DFT results

- AgCuCrF$_6$ (C2/c): r2SCAN+U and HSE06 frequency of the strongest IR mode 537 1/cm, integrated molar absorption coefficient of the strongest IR band 363 km/mol, total IR intensity 2059 km/mol, highest LO frequency of the IR-active modes 619 1/cm
- Mg$_3$Pt$_2$Ag (Cmmm): r2SCAN absorption cross section per particle volume (C$_{abs}$/V) for a small sphere immersed in water, 400 to 700 nm 19 μm²/μm³, absorption cross section per particle volume (C$_{abs}$/V) for a small sphere immersed in water, 700 to 1350 nm 3.5 μm²/μm³
- B11 TiAg: MS2 V/N 17 Å³ per atom; vs lab value: TiAg (P4/mmm): volume 17.17 Å³/atom (diffraction)
- AlSe (P$\bar{6}$m2), 300 K: r2SCAN+rVV10 frequency at which the normalised accumulated lattice thermal conductivity reaches 50% 66 1/cm, frequency at which the normalised accumulated lattice thermal conductivity reaches 90% 113 1/cm